r2SCAN gives Ba2MgIn3Al4 (P-4m2) a formation energy relative to the convex hull of 46 meV atom⁻¹, a cohesion energy of 3.08 eV per atom, a N(EF) of 0.26 per eV per atom, a γ_band of 6.0 mJ/(mol K²) and a ρ_calc of 4.70 g/cm^3.
r2SCAN predicts that hexagonal Sc6AlSn2 (P-62m) has a formation energy relative to the convex hull of 35 meV atom⁻¹, a cohesion energy of 4.35 eV per atom, a N(EF) of 0.50 per eV per atom, a γ_band of 10.53 mJ/(mol K²), a ρ_calc of 4.19 g/cm^3 and an E_form (SOC) of -0.541 eV per atom.
r2SCAN gives tetragonal Zr3TaFe4 (P4/mmm) a formation energy relative to the convex hull of 119 meV atom⁻¹, a cohesion energy of 5.49 eV per atom, a N(EF) of 0.49 per eV per atom, a γ_band of 9.28 mJ/(mol K²), a ρ_calc of 9.00 g/cm^3 and an E_form (SOC) of -0.036 eV per atom.
r2SCAN gives tetragonal CaPd2Ge2 (P4/nmm) a formation energy relative to the convex hull of 32 meV atom⁻¹, a cohesion energy of 4.31 eV per atom, a N(EF) of 0.45 per eV per atom, a γ_band of 5.30 mJ/(mol K²) and a ρ_calc of 7.04 g/cm^3. As measured, CaPd2Ge2 (I4/mmm) has a Sommerfeld coefficient of 8.8 mJ/(mol K²) (from 0.45 to 4.0 K, from the heat capacity, on a single crystal).